{"compound": "Al₄GaN₅", "space_group": "R3̄m, No. 166", "method": "HSE06", "lowest optical phonon frequency at Γ (imaginary shown as negative) [1/cm]": 140.2}
{"compound": "P-6m2 GaSe(0001) on Pnma MoO3(100)", "method": "r²SCAN+rVV10", "work per unit area to separate the interface into two free surfaces [J/m^2]": 0.179, "shortest film–substrate distance [Å]": 3.17, "interface dipole barrier [eV]": -1.25}
{"compound": "Ba₂Zn(BO₃)₂", "space_group": "C2/m, No. 12", "method": "r2SCAN", "absolute value of eQV_zz/h at the zinc nucleus [MHz]": 21.3, "max. NQR freq. (Zn) [MHz]": 6.38, "B-site Vzz [×10²¹ V/m²]": 2.62, "electric field gradient asymmetry η at the boron nucleus": 0.06, "absolute value of eQV_zz/h at the boron nucleus [MHz]": 2.57, "max. NQR freq. (B) [MHz]": 1.29}
{"compound": "V₁₀Si₆B", "space_group": "P3̄1m, No. 162", "method": "r2SCAN", "perceptual lightness L*": 77, "a* value": 0.00, "CIELAB b*": 3, "chroma C*": 3}
{"compound": "half-Heusler ZrCoSb", "space_group": "F-43m", "method": "r2SCAN", "Fröhlich coupling constant α for electrons": 0.536, "electron-polaron binding energy Eb [meV]": 19, "electron polaron mass [m0]": 1.8, "αh": 0.459, "binding energy of the hole polaron [meV]": 16, "h⁺ polaron eff. mass [m0]": 1.4}
{"compound": "ZnCdSe (Zn fraction 0.3125)–MgSe heterointerface on a (001) InP substrate", "method": "HSE06 + SOC", "conduction-band offset (MgSe minus Zn₀.₃₁₂₅Cd₀.₆₈₇₅Se) [eV]": 1.07, "valence-band offset (Zn₀.₃₁₂₅Cd₀.₆₈₇₅Se minus MgSe) [eV]": 0.901, "calculated bandgap of Zn₀.₃₁₂₅Cd₀.₆₈₇₅Se [eV]": 1.56, "calculated bandgap of MgSe [eV]": 3.52}
{"compound": "CrTaO4", "space_group": "P2/c", "lab value": "CrTaO4 (alloy, P42/mnm): bulk modulus = 181 GPa", "method": "r²SCAN+U", "hydrostatic pressure coefficient of the energy gap [meV/GPa]": -0.2, "calculated hydrostatic deformation potential of the gap (dE_g/dlnV) [eV]": 0.05, "calculated direct-gap volume deformation potential aV [eV]": -0.43, "relative change in magnetic moment per unit volumetric strain, (dM/M)/(dV/V)": 0.20, "bulk modulus under hydrostatic loading [GPa]": 221}
{"compound": "ZnWN₂", "space_group": "P6₃/mmc, No. 194", "method": "r2SCAN", "lattice parameter along the a axis [Å]": 2.904, "cell parameter along the c axis [Å]": 10.77, "ρ_calc [g/cm³]": 11.71, "avg. NN distance rNN [Å]": 2.135}
{"compound": "CaHOBr", "space_group": "P6₃mc, No. 186", "method": "HSE06", "calculated band gap Eg [eV]": 5.80}
{"compound": "R3m Sb2TeSe2(0001) on F-43m InP(111)B", "method": "r²SCAN+rVV10", "work per unit area to separate the interface into two free surfaces [J/m^2]": 0.413, "shortest film–substrate distance [Å]": 3.20, "interface dipole barrier [eV]": -0.587}
{"compound": "AgCu₂PSe₄", "space_group": "I4̄2m, No. 121", "system": "Zn at the Cu position, Δμ at the growth limit of lowest defect ΔHf", "method": "r²SCAN with HSE06 band edges", "remark": "further charges may be stable", "defect formation enthalpy with the Fermi energy at midgap [eV]": 0.84}
{"compound": "YGaO₃", "space_group": "C2/c, No. 15", "system": "T = 600 K", "method": "r2SCAN", "frequency ω at which the normalized cumulative κL reaches 50% [1/cm]": 61, "frequency ω at which the normalized cumulative κL reaches 90% [1/cm]": 202}
{"compound": "ZrWGe", "space_group": "P6̄2m, No. 189", "method": "PET-OMAD-S (machine-learned potential)", "G_VRH [GPa]": 88.30, "polycrystalline Young's modulus (Hill) [GPa]": 227.8, "elastic tensor component C11 [GPa]": 299.0, "elastic tensor component C12 [GPa]": 127.3, "elastic tensor component C13 [GPa]": 134.5, "elastic tensor component C33 [GPa]": 242.7}
{"compound": "SrTa2O6", "space_group": "C2/m", "system": "+1.5% biaxial strain in the (100) plane, other dimensions held", "method": "SevenNet-l3i5 (machine-learned potential)", "energy difference ΔE with respect to the unstrained lattice [meV per atom]": 4.581, "avg. in-plane stress (+ = tension) [GPa]": 3.139}
{"compound": "MgHf2Ga9", "space_group": "P4/mmm", "method": "r2SCAN", "unscreened free-carrier plasma energy ħω_p [eV]": 6.19, "lowest unscreened intraband plasma energy over electric-field directions [eV]": 5.84, "energy of the lowest plasmon mode [eV]": 14.54, "negative of the ratio of the real to the imaginary part of the permittivity at 633 nm": 0.45, "solar-weighted absorptance of an optically thick sample [%]": 26, "T_vis of a 10 nm film [%]": 13}
{"compound": "Ta₃V₄Sn", "space_group": "P4/mmm, No. 123", "method": "r2SCAN", "partial DOS of Ta 5d states at EF per eV and Ta atom": 0.44, "partial DOS of V 3d states at EF per eV and V atom": 0.76, "partial DOS of Sn 5s states at EF per eV and Sn atom": 0.016, "partial DOS of Sn 5p states at EF per eV and Sn atom": 0.074}
{"compound": "Fe₂Sb₃As", "space_group": "Pm, No. 6", "method": "r2SCAN", "heat of formation [eV per atom]": 0.05}
{"compound": "Mg₆GeO₈", "space_group": "Fm3̄m, No. 225", "method": "mBJ", "calculated band gap Eg [eV]": 6.64}
{"compound": "RbCsO₆", "space_group": "Cmmm, No. 65", "method": "r2SCAN", "ρ_calc [g/cm³]": 3.308, "avg. NN distance rNN [Å]": 1.711, "lattice parameter along the a axis [Å]": 5.831, "b-axis length [Å]": 8.316, "cell parameter along the c axis [Å]": 6.508, "⟨dNN⟩ (Cs site, 14-fold coordination) [Å]": 3.188}
{"compound": "orthorhombic beryllium silicon nitride", "method": "HSE06", "calculated Eg^dir [eV]": 6.66}
{"compound": "Pr₂Co₂O₇", "space_group": "Fd3̄m, No. 227", "method": "r²SCAN+U", "V/N [Å^3/atom]": 12.0}
{"compound": "Rb₂KTlBr₄", "space_group": "P2/m, No. 10", "method": "r²SCAN+rVV10", "average QTAIM atomic volume of Rb [Å^3]": 29.2, "average QTAIM atomic volume of K [Å^3]": 22.4, "average QTAIM atomic volume of Tl [Å^3]": 33.8, "average QTAIM atomic volume of Br [Å^3]": 46.3}
{"compound": "Cs₂USe₄", "space_group": "I4/mmm, No. 139", "method": "HSE06", "lowest optical phonon frequency at Γ (imaginary shown as negative) [1/cm]": 44.70}
{"compound": "ScHfP₂(101̄0)", "space_group": "R3̄m, No. 166", "system": "film 10.6 angstroms in thickness", "method": "HSE06", "remark": "doubtful: it includes the strain energy of another functional's geometry", "E_surf [J/m^2]": 2.12}